{"formula": "Si(001) covered by Ca2In", "xc": "r²SCAN with HSE06 band edges", "remark": "this method failed its lab check", "electron Schottky barrier [eV]": 0.23, "hole Schottky barrier [eV]": 0.89}
{"formula": "Al4Co", "sg": "I4/mmm", "xc": "r2SCAN", "frequency of the lowest Γ-point optical mode (negative values denote imaginary frequencies) [cm⁻¹]": 98.65}
{"formula": "Ca6Si5N2", "sg": "Pmmn", "xc": "r2SCAN", "ε″ (interband, 0.5 eV)": 8.0, "ε″ (interband, 0.75 eV)": 6.8, "ε″ (interband, 1 eV)": 6.2, "ε″ (interband, 1.25 eV)": 3.6, "ε″ (interband, 1.5 eV)": 3.0, "ε″ (interband, 2 eV)": 6.7}
{"formula": "Li4Mn3FeB4O12", "sg": "P1", "xc": "r²SCAN+U", "nearest-neighbour B–O distance [Å]": 1.37, "nearest-neighbour Li–O distance [Å]": 1.87, "nearest-neighbour Fe–O distance [Å]": 1.98, "nearest-neighbour Mn–O distance [Å]": 2.06}
{"formula": "CrB3", "sg": "R-3m", "xc": "PET-OMat-S (machine-learned potential)", "frequency of the lowest Γ-point optical mode (negative values denote imaginary frequencies) [cm⁻¹]": 278.3}
{"formula": "CrIn2MnO6", "sg": "P1", "xc": "r²SCAN+U", "E(VB) − E(VB−1) in the spin channel of the valence-band maximum [eV]": 0.30}
{"formula": "kesterite-type SnCoCu2Se4", "xc": "r2SCAN", "formation energy per atom [eV/atom]": -0.4}
{"formula": "Ga2CuIr2CrTi2", "sg": "P-4m2", "case": "+1% uniaxial strain parallel to [100]", "xc": "PBEsol", "c-axis lattice parameter [Å]": 5.989, "density [g/cc]": 11.16, "average nearest-neighbour interatomic distance [Å]": 2.590, "minimum distance from Cu to its nearest neighbors [Å]": 2.592, "longest center-to-vertex distance in the Cu coordination polyhedron [Å]": 2.631, "mean strain normal to the load axis [%]": -0.315}
{"formula": "V2Rh3", "sg": "Immm", "case": "at 8 GPa", "xc": "HSE06", "average DOS within approximately ±0.2 eV of the Fermi level [states/eV per atom]": 0.661}
{"formula": "antiperovskite Sr3GeO", "sg": "Pnma", "case": "interstitial hydrogen atom (H_i)", "xc": "r²SCAN+rVV10 with HSE06 band edges", "(1+/1-) CTL above the VBM [eV]": 0.41, "(1+/1-) CTL below the CBM [eV]": 0.32}
{"formula": "MgP2", "sg": "Cmce", "xc": "HSE06+SOC", "a-axis Seebeck coefficient αa (undoped, T = 900 K) [μV K⁻¹]": -363, "Sb (undoped, 900 K) [μV K⁻¹]": -346, "intrinsic c-axis thermopower at 900 K [μV K⁻¹]": -483}
{"formula": "Mo2SSeTe2", "sg": "Pm", "xc": "HSE06", "average DOS within approximately ±0.2 eV of the Fermi level [states/eV per atom]": 0.105}
{"formula": "half-Heusler IrTiAs", "sg": "F-43m", "case": "electron carriers", "xc": "r²SCAN+SOC", "remark": "The undoped crystal's own electrons and holes change the coefficient by 10 μV/K or more up to 10¹⁸ per cm³ at 900 K, and the second set's often at heavier doping and lower temperature too. Those values hang on the gap, and on giving electrons and holes the same relaxation time. r2SCAN usually makes a gap too narrow. HSE06 gives these bands a gap of 1.42 eV", "highest power factor normalised by the relaxation time at 300 K [×10¹⁰ W/(m K² s)]": 38, "highest power factor normalised by the relaxation time at 600 K [×10¹⁰ W/(m K² s)]": 97, "highest power factor normalised by the relaxation time at 900 K [×10¹⁰ W/(m K² s)]": 130}
{"formula": "InFe2Ti", "sg": "P4/mmm", "xc": "HSE06", "remark": "doubtful", "calculated electronic band gap [eV]": 0.0}
{"formula": "BeCu", "sg": "R-3m", "xc": "PBEsol", "calculated electronic band gap [eV]": 0.0}
{"formula": "Cr2MoV", "sg": "Fm-3m", "xc": "r2SCAN", "formation energy per atom [eV/atom]": 0.1}
{"formula": "AgYCaSe2S", "sg": "Cmcm", "xc": "r2SCAN", "hole effective mass along the c axis [m0]": 0.59, "hole mass along the a-axis [m0]": 1.0, "hole mass along the b-axis [m0]": 1.2}
{"formula": "P4O6Se", "sg": "P21/c", "xc": "r²SCAN+rVV10", "number of electrons in occupied 3p states per P atom": 1.7, "occupied P 3p band center relative to the valence band maximum [eV]": -4.91, "number of electrons in occupied 2p states per O atom": 4.5, "occupied O 2p band center relative to the valence band maximum [eV]": -5.08, "number of electrons in occupied 4p states per Se atom": 4.4, "occupied Se 4p band center relative to the valence band maximum [eV]": -1.14}
{"formula": "Zn2Ni2CoP2S2", "sg": "P1", "xc": "r²SCAN+rVV10", "density [g/cc]": 5.30, "E_compound − E_competing phases [meV atom⁻¹]": 92, "atomisation energy per atom [eV/atom]": 4.13, "electronic density of states at the Fermi level N(EF) [per eV per atom]": 0.29}
{"formula": "MnBiO3", "sg": "Cc", "xc": "r²SCAN+U", "calculated electronic band gap [eV]": 0.0, "measured": "MnBiO3 (monoclinic distorted perovskite, C2/c): band gap 0.9 eV (powder, soft X-ray emission and absorption)"}
{"formula": "Ni2TeO6", "sg": "P42/mnm", "xc": "r²SCAN+U", "EFG Vzz (Ni) [×10²¹ V/m²]": -2.24, "EFG asymmetry parameter η at the Ni site": 0.21, "magnitude of CQ(Ni) [MHz]": 8.77, "highest NQR transition frequency for Ni [MHz]": 4.42, "EFG Vzz (Te) [×10²¹ V/m²]": -5.91, "EFG asymmetry parameter η at the Te site": 0.43}
{"formula": "LaBa", "sg": "Cmmm", "xc": "WC", "frequency of the lowest Γ-point optical mode (negative values denote imaginary frequencies) [cm⁻¹]": -26.78}
{"formula": "BaNa2SiO4", "sg": "I-42m", "xc": "r2SCAN", "E_hull [meV atom⁻¹]": 32, "atomisation energy per atom [eV/atom]": 5.20, "density [g/cc]": 4.07}
{"formula": "ZnTa2O6", "sg": "P42/mnm", "xc": "HSE06", "high-frequency relative permittivity": 4.69, "optical index n": 2.16, "optical birefringence": 0.077, "sub-bandgap reflectance": 0.135, "electronic contribution to the polarizability [Å³ per formula unit]": 13.6}